formula & space group & theory & result & experimental value \\
\hline
monoclinic Bi$_{5}$Se$_{2}$S$_{3}$I$_{5}$ & Cm & r2SCAN+D4 & calculated smallest direct gap 1.69 eV & BiS0.6Se0.4I (alloy, Pnma): smallest direct gap = 1.48 eV (film, doped, UV-vis-NIR diffuse reflectance) \\
rhombohedral PbGa$_{2}$Sb$_{2}$O$_{7}$ & R32 & HSE06 & calculated band-gap energy 3.7 eV & - \\
cubic Li$_{3}$Ho$_{3}$Bi$_{4}$ & I$\bar{4}$3d & GGA-PBE & ρ 9.17 g/cm³; formation energy with respect to competing phases 205 meV per atom & - \\
rhombohedral ordered GaP$_{0.75}$As$_{0.25}$ & R3m & GGA-PBEsol & ρ 4.479 g/cm³; average nearest-neighbor distance 2.363 angstrom; unit-cell edge length a 3.883 angstrom; cell parameter along the c axis 38.05 angstrom; ⟨d$_{NN}$⟩ (Ga site, 4-fold coordination) 2.378 angstrom & - \\
orthorhombic CsThI$_{2}$Cl$_{3}$ & Imma & r²SCAN & ΔE$_{f}$ -2.1 eV per atom & - \\
fluorite-type PtSn$_{2}$ & - & GGA-PBEsol & e-ph-limited resistivity at 300 K, minimised over current direction 11.81 micro-ohm cm; ratio of the largest to the smallest principal resistivity 1.00; phonon contribution to the electrical resistivity at 77 K (Ziman formula) 2.46 micro-ohm cm; temperature coefficient of the phonon-limited resistivity at 300 K 0.34 % per K; Drude relaxation time at 300 K 12.0 fs; unscreened plasma energy ħω_p calculated with the PBEsol functional 5.87 eV & - \\
tetragonal Sr$_{2}$ZrSnO$_{6}$ & P4/mmm & MACE-MPA-0 (machine-learned potential) & ΔE$_{f}$ -2.8 eV per atom & - \\
hexagonal beryllium & P6$_{3}$/mmc & AM05 & cell volume per atom 8 A^3/atom & volume = 8.11 Å³/atom (diffraction) \\